First-principles data

* Sr₂IrO₄ (space group I4/mmm): r2SCAN meta-GGA modulus of rigidity (G) 68.2 GPa, tensile modulus 177 GPa, Poisson ratio 0.30, density 7.40 g cm⁻³, B 148 GPa, elastic anisotropy index Aᵁ 0.41 [experiment: Sr2IrO4 (I41/acd): bulk modulus = 162 GPa (20 K, synchrotron powder XRD in a diamond anvil cell with helium)]
* RbKMgH₄ (space group I4mm), under 15 GPa: r2SCAN meta-GGA volume per atom 11.8 Å^3/atom
* Nb₄CN₃ (space group Cmmm): revTPSS (remark: doubtful: it includes the strain energy of another functional's geometry) ΔHf -1.00 eV/atom
* YNi2As2 (space group P4/nmm): r2SCAN meta-GGA modulus of rigidity (G) 48.9 GPa, tensile modulus 131 GPa, Poisson ratio 0.34, density 7.44 g cm⁻³, B 134 GPa, elastic anisotropy index Aᵁ 0.13
* zincblende AgI: r2SCAN and r2SCAN+rVV10 static relative permittivity 6.3 [experiment: static permittivity = 10 (sphalerite)]
* Al₂PAsO₈ (space group Cmmm), +1.2% [001]/[100] shear strain: PET-MAD-S 1.6 (machine-learned potential) lowest zone-centre optic mode frequency (negative when imaginary) 196.6 cm-1
* BaPt₄Sn₁₂ (space group Im3̄): r2SCAN meta-GGA real permittivity ε′ at 633 nm 2.0, optical dielectric constant (imaginary part, 633 nm) 17
* Ag₂GeS₃ (space group Cmc2₁), Geᵢ: r2SCAN with HSE06 band edges (remark: further charges may be stable) zero-phonon energy for hole capture at a centre of charge 0 0.95 eV, dFC (hole capture, initial charge state 0) 0.41 eV, mean phonon energy of the q → q + 1 hole-capture transition with q = 0 22 meV, lower-bound Huang-Rhys factor for capture of a hole by the defect with charge 0 18.9, classical barrier for nonradiative hole capture in charge state 0 0.18 eV, luminescence peak if a centre of charge 0 captures a hole radiatively 0.54 eV
* Sn2SeS3 (space group Pmn21): r2SCAN+rVV10 shifted to the HSE06 gap calculated offset of the absorption onset above the band gap 0.63 eV, optical absorption edge at 10 μm⁻¹ (direct transitions only) 2.80 eV, coefficient of direct absorption for 589 nm light 0.40 per μm, limiting efficiency of a 0.5-micrometre-thick solar cell based on the direct absorption spectrum 13.0 %
* Cu₂GeTe₃ (space group Imm2), (101) facet, terminated by 2 Te over Te: r2SCAN+rVV10 work function 5.48 eV
* (NH₄)₃Fe(PO₃F)₂F₂ (space group P2₁/m): r2SCAN+U+rVV10 volume per atom 8.7 Å^3/atom
* Mn2Ni4Zn3 (space group C2/m), (100) surface, 11.2 Å film: HSEsol total magnetic moment per atom 1.11 μB/atom
* K₂NaNbSe₄ (space group I4̄2m), (100) facet, film 15.9 angstroms in thickness: DFT-LDA (remark: doubtful: the cells may differ in a second way, such as a distortion that only some of them made, so their differences needn't come from the stated change) surface IP 5.82 eV
* InGa₃BP₅ (space group R3m): DFT-LDA calculated energy band gap 0.20 eV
* BiHfTaO₆ (space group P3̄1c): r2SCAN shifted to the HSE06 gap with spin–orbit coupling n⊥c (λ = 589 nm) 2.36, nc(589 nm) 2.32
* ordered CdSe₀.₅Te₀.₅ (space group P4/nmm), (100) facet, film 8.3 angstroms in thickness: r2SCAN+D4 (remark: doubtful: it includes the strain energy of another functional's geometry) surface energy σ 0.25 J m-2
* Pb₁₂Ta₉O₂₀F₂₉ (space group I4/m): r2SCAN meta-GGA E_hull 0.0 meV atom⁻¹, E_coh 5.57 eV/atom, density 8.10 g cm⁻³, E_form (SOC) -2.818 eV/atom
* rock-salt AgF (space group Fm-3m): r2SCAN meta-GGA per-atom electron population of the occupied Ag(4d) states 9.9, silver 4d band centre (filled states only, Fermi level at zero) -1.31 eV, per-atom electron population of the occupied F(2p) states 5.7, fluorine 2p band centre (filled states only, Fermi level at zero) -4.15 eV
* β1-Cu₃Al: r2SCAN meta-GGA ratio of absorption cross-section to particle volume for a small sphere suspended in water at wavelengths of 400 to 700 nm 30 μm²/μm³, ratio of absorption cross-section to particle volume for a small sphere suspended in water at wavelengths of 700 to 1350 nm 0.51 μm²/μm³
* C14 MgCo2 (space group P63/mmc), (0001) surface, ending in half a plane of Co over Mg: r2SCAN meta-GGA Co magnetic moment (topmost sites, within atomic spheres) 2.03 Bohr magnetons
* HfNb₃Sn₂C₂ (space group P3m1): r2SCAN meta-GGA ratio of absorption cross-section to particle volume for a small sphere suspended in water at wavelengths of 400 to 700 nm 15 μm²/μm³, ratio of absorption cross-section to particle volume for a small sphere suspended in water at wavelengths of 700 to 1350 nm 5.7 μm²/μm³
* ordered Hf₀.₅Zr₀.₅Fe (space group P4/mmm): r2SCAN meta-GGA AFM–PM transition temperature TN 498 K, mean-field transition temperature TMF 584 K, Curie–Weiss temperature 214 K, lowest spin-wave speed c_min 41 km/s
* NbS (space group P6̄m2), under biaxial strain of +1% in the (101̄0) plane: WC+SOC calculated energy band gap 0.00 eV
* Mn2VS4 (space group P-1): r2SCAN meta-GGA (remark: without LO-TO splitting) highest phonon wavenumber at q = 0 (without LO–TO splitting) 349 cm-1
* VMnNi2 (space group P4/mmm): r2SCAN with spin–orbit coupling spin magnetization 0.46 T
* MgPdBi (space group F4̄3m): r2SCAN+rVV10 majority-minus-minority spin polarisation of the current 0.00 %, root-mean-square Fermi speed ⟨v_F²⟩^(1/2) 9.36 10⁵ m/s, lowest plasma frequency ωp along any direction 6.15 eV, ρλ 12.6 10⁻¹⁶ Ω m², ρ × λ (best axis) 12.6 10⁻¹⁶ Ω m², highest ρλ among the transport axes 12.6 10⁻¹⁶ Ω m²
* Ca₂InGaSe₅ (space group Cmc2₁): r2SCAN+rVV10 magnitude of CQ(Ga) 13.7 MHz, highest nuclear quadrupole resonance frequency of gallium 7.31 MHz
* ordered W₀.₇₅Mo₀.₂₅ (space group Cmcm): r2SCAN meta-GGA plasma frequency ωp 7.33 eV, r.m.s. Fermi speed 8.84 ×10⁵ m/s, bulk resistivity × electron mean free path 8.45 ×10⁻¹⁶ Ω m², lowest plasma frequency ωp 7.26 eV, largest principal plasma frequency 7.41 eV, resistivity–mean free path product along the best axis 8.20 ×10⁻¹⁶ Ω m²
* C₂₀H₃₈N₂O₈ (space group P1̄): r2SCAN+rVV10 modulus of rigidity (G) 6.4 GPa, tensile modulus 16.5 GPa, Poisson ratio 0.29, density 1.38 g cm⁻³, B 12.7 GPa, elastic anisotropy index Aᵁ 1.1
* CoSn₂O₅ (space group Cmcm): r2SCAN+U (remark: without LO-TO splitting) highest phonon wavenumber at q = 0 (without LO–TO splitting) 743 cm-1
* C₂H₄AlCl₄Cu (space group Pna2₁): r2SCAN+rVV10 per-atom electron population of the occupied Cu(3d) states 9.7, DOS-weighted average of E − E_VBM over occupied Cu 3d states -0.59 eV, per-atom electron population of the occupied Al(3p) states 1.5, per-atom electron population of the occupied C(2p) states 3.3, per-atom electron population of the occupied H(1s) states 0.7, DOS-weighted average of E − E_VBM over occupied H 1s states -5.75 eV
* RaEuSi₄N₇ (space group P6₃mc): r2SCAN meta-GGA abs(m_spin) on Eu (SOC) 5.96 Bohr magnetons, spin contribution to the total magnetic moment with SOC 5.97 μB per formula unit